Calculated properties

With r2SCAN, we obtain for δ′-niobium nitride a ħω_p,a of 2.9 eV and a plasma frequency ωp along c of 3.5 eV. When NbN (Fm-3m) is measured, the plasma energy is 7.17 eV (film, 295 K, Drude-Lorentz fit to published optical spectra) and the plasma energy is 8.89 eV (film, Drude-Lorentz fit to a published dielectric function).
With HSE06, we obtain for the (010) surface of Sr6Bi2AsP (P21/c) (ending in 2 Sr over Bi, from the bulk band edges) a surface electron affinity χ of 1.52 eV.
Calculations on MnNbCl6 (C2/c) with r2SCAN+U+rVV10 shifted to the HSE06 gap yield a calculated absorption onset energy minus bandgap of 0.06 eV, a direct absorption edge (α = 10 μm⁻¹) of 1.75 eV, an α_dir(589 nm) of 0.17 per μm and a limiting efficiency of a 0.5-micrometre-thick solar cell based on the direct absorption spectrum of 13.7 %.
Calculations on Ba₃La₄O₉ (R3) with r2SCAN yield an average partial charge on barium by Bader partitioning of 1.53 e, an average partial charge on lanthanum by Bader partitioning of 2.05 e and an average partial charge on oxygen by Bader partitioning of -1.42 e.
Calculations on R3̄c LaAlO₃ (0001) on a P6₃mc BeO (0001)A substrate with r2SCAN+rVV10 yield a work of separation of 1.89 J m-2, a minimum distance across the interface d_min of 1.63 Å and an interfacial dipole of -0.794 eV.
With r2SCAN shifted to the HSE06 gap with spin–orbit coupling, we obtain for RbAu4TlP2 (I-4) a calculated absorption onset energy minus bandgap of 0.30 eV, a direct absorption edge (α = 10 μm⁻¹) of 1.54 eV, an α_dir(589 nm) of 47 per μm and a limiting efficiency of a 0.5-micrometre-thick solar cell based on the direct absorption spectrum of 24.2 %.
With r2SCAN+rVV10, we obtain for La₇Bi₃N₂ (I4/mmm) an interband imaginary permittivity ε″ at 0.5 eV of 41, an interband imaginary permittivity ε″ at 0.75 eV of 31, an interband imaginary permittivity ε″ at 1 eV of 22, an interband imaginary permittivity ε″ at 1.25 eV of 13, an interband imaginary permittivity ε″ at 1.5 eV of 7.8 and an interband imaginary permittivity ε″ at 2 eV of 6.4.
With r2SCAN+DMFT at 600 K with a fixed double counting, we obtain for ThMn₃Ni₂ (P6/mmm) (double counting: fixed, kelvin: 600) a magnetic-ion character at the poorer band edge in DMFT, set to 0 if gapless or if a wide band determines the gap of 0.00 %.
Calculations on the (110) surface of Mg2Ge2As3P (C2) (ending in half a plane of As over Mg, from the bulk band edges) with r2SCAN yield a surface ionization potential of 4.83 eV.
Calculations on SrAuSn₃ (I4mm) with LDA yield an average volume per atom of 26.3 A^3/atom.
With r2SCAN, we obtain for the (Si_Hf–Fᵢ) defect complex in m-hafnium oxide (remark: the host may rearrange around Si_Hf–F_i(0); Si_Hf–F_i can rearrange into a lower defect) a metastable (+/0) CTL above the VBM of -0.67 eV.
Calculations on HfFeIrAl (F-43m) (at 300 K) with r2SCAN yield a phonon thermal conductivity (κph) of 25 W/(m·K), an isotopically pure lattice thermal conductivity of 26 W/(m·K), a polycrystalline lattice thermal conductivity (100 nm grain size) of 12 W/(m·K), a thermal diffusivity due to phonons of 9.6 mm²/s, a volumetric heat capacity at constant volume of 2.61 MJ/(m³ K) and an anharmonic phonon linewidth as a percentage of phonon frequency (weighted by heat capacity) of 0.29.
With r2SCAN, we obtain for CdBeO₂ (I4̄2d) a main Raman peak position of 503 cm⁻¹, an area % of the strongest Raman peak of 72, a scattering efficiency of the strongest Raman line of 410 ×10⁻⁹ per cm per sr, a differential Raman cross section per unit volume summed over all lines of 570 ×10⁻⁹ per cm per sr and a mean optical dielectric constant of 4.25.
With r2SCAN, we obtain for Sr₂AgPtO₆ (P2₁/c) an rms atomic displacement of silver per Cartesian direction at 298 K of 0.078 Å, an rms atomic displacement of strontium per Cartesian direction at 298 K of 0.094 Å, an rms atomic displacement of platinum per Cartesian direction at 298 K of 0.069 Å and an rms atomic displacement of oxygen per Cartesian direction at 298 K of 0.102 Å.
With r2SCAN+U, we obtain for CrW₃(PO₄)₆ (P1) a single-crystal elastic constant C24 of 14.5 GPa, a single-crystal elastic constant C25 of 12.9 GPa, a single-crystal elastic constant C26 of -2.8 GPa, a single-crystal elastic constant C34 of -1.8 GPa, a single-crystal elastic constant C35 of 5.9 GPa and a single-crystal elastic constant C36 of -0.1 GPa.
Calculations on Ba₂RhO₄ (I4/mmm) with r2SCAN yield a real part of the relative permittivity at 633 nm of 3.0 and an imaginary permittivity ε″ at 633 nm of 4.1.
Calculations on Te on Hg's site in MgHgTe2 (I-42d) with r2SCAN+rVV10 with HSE06 band edges (remark: further charges may be stable) yield a (2+/+) CTL above the VBM of 0.29 eV, a (2+/+) CTL below the CBM of 1.34 eV, a (+/0) CTL above the VBM of 0.53 eV, a (+/0) CTL below the CBM of 1.10 eV, a (0/2−) CTL above the VBM of 1.24 eV and a (0/2−) CTL below the CBM of 0.40 eV.
Calculations on Mn₄Co₈SnPb₃ (Pm3̄m) (under uniaxial strain of +1.6% in the [001] direction, other dimensions fixed) with PBEsol+DMFT yield a maximum long-time d-shell magnetic moment in the paramagnetic phase of 3.655 Bohr magnetons and a highest instantaneous on-site magnetic moment of the d electrons of 3.783 Bohr magnetons.
Calculations on La3Ga2Sn2 (Immm) with r2SCAN yield a highest spin moment in any atom-centred sphere of 0.18 Bohr magnetons.
With r2SCAN+U+rVV10, we obtain for CoF2·2H2O (P-1) a mean Co spin moment together with the spin it induces in its surroundings of 3 Bohr magnetons.
Calculations on ordered ZnSn₀.₅Ge₀.₅N₂ (Pmn2₁) (600 K) with r2SCAN yield a lattice thermal conductivity along the a axis within a single 100 nm grain of 9.4 W/(m·K), a phonon thermal conductivity in the b direction inside one 100 nm grain of 7.2 W/(m·K) and a grain-interior phonon thermal conductivity parallel to c at 100 nm grain size of 9.3 W/(m·K).
With r2SCAN, we obtain for glassy Co₆₆Ta₁₇Ga₆B₁₁ (remark: a learned potential made the glass) a dens. of 10.8 g/cm^3.
With r2SCAN, we obtain for CrMnB (C2/m) an average partial charge on chromium by Bader partitioning of 0.62 e, an average partial charge on manganese by Bader partitioning of 0.35 e and an average partial charge on boron by Bader partitioning of -0.98 e.
Calculations on NdMoO₄Br (P1̄) with r2SCAN (remark: 4f levels left out) yield an E_above_hull of 0.0 meV atom⁻¹ and a mass per unit volume of 4.79 g/cm^3.
Calculations on K4AcNp3O12 (C2/m) with r2SCAN+U yield a magnetic moment per atom of 0.00 μB/atom.
With HSE06, we obtain for RbHgBr₃ (C2/c) a calculated bandgap of 2.23 eV.
With r2SCAN, we obtain for Nb₂MnNi₉ (P4/mmm) a zz component of the Nb electric-field-gradient tensor in its principal axis system of 0.90 ×10²¹ V/m², an electric field gradient asymmetry η at the niobium nucleus of 0.00, a magnitude of the Nb quadrupole coupling constant of 6.94 MHz, a highest nuclear quadrupole resonance frequency of niobium of 1.16 MHz, a zz component of the Mn electric-field-gradient tensor in its principal axis system of 0.30 ×10²¹ V/m² and an electric field gradient asymmetry η at the manganese nucleus of 0.00.
With HSE06, we obtain for the Ga_Zr× defect (site 1 of 2) in Zr₄AuGaN₂ (P6̄m2) (32-atom simulation cell) a near-Fermi-level density of states (DOS, window half-width ≈ 0.4 eV) of 0.348 states/eV per atom.
Calculations on electrons in NaLa2(CO3)3F (P-6m2) with r2SCAN with spin–orbit coupling (remark: The electrons are so heavy that they may hop rather than move in bands, which the calculation assumes) yield a thermoelectric power at 900 K and a carrier density of 1e+18 cm⁻³ of -828 μV K⁻¹, a thermoelectric power at 900 K and a carrier density of 1e+19 cm⁻³ of -629 μV K⁻¹, a thermoelectric power at 900 K and a carrier density of 1e+20 cm⁻³ of -431 μV K⁻¹ and a thermoelectric power at 900 K and a carrier density of 1e+21 cm⁻³ of -236 μV K⁻¹.
Calculations on Ti3Cu4SiGe (P-6) with r2SCAN yield an enthalpy of formation of -0.41 eV/atom.
Calculations on Na2ZnSiSe4 (I-42m) with WC yield an enthalpy of formation of -0.71 eV/atom.
With r2SCAN, we obtain for Ba₃CaBi₂O₉ (011̄2) (P3̄m1) (outermost layer half a layer of O, subsurface BaBi, from the bulk band edges) a surface ionization potential of 5.60 eV.